Calculated properties

N6Sc2TaTi3 (space group #12) was studied in r²SCAN, where its G-modulus equals 192 GPa, its Young's modulus E equals 468 GPa, its Poisson's ratio ν equals 0.22, its density ρ equals 6.77 g/cm^3, its bulk modulus B equals 276 GPa and its universal anisotropy index A^U equals 0.09.

When MgB2 (P6/mmm) is measured, the shear modulus is 115.3 GPa (ceramic, resonant ultrasound spectroscopy), the Young's modulus is 273.5 GPa (ceramic, resonant ultrasound spectroscopy), the Poisson's ratio is 0.181 (ceramic, resonant ultrasound spectroscopy), the density is 2.57 g/cm³ (hexagonal, 298 K) and the bulk modulus is 151 GPa. AlB2-type MgB2 (space group P6/mmm) was studied in r²SCAN, where its G-modulus equals 128 GPa, its Young's modulus E equals 300 GPa, its Poisson's ratio ν equals 0.17, its density ρ equals 2.66 g/cm^3, its bulk modulus B equals 149 GPa and its universal anisotropy index A^U equals 1.1.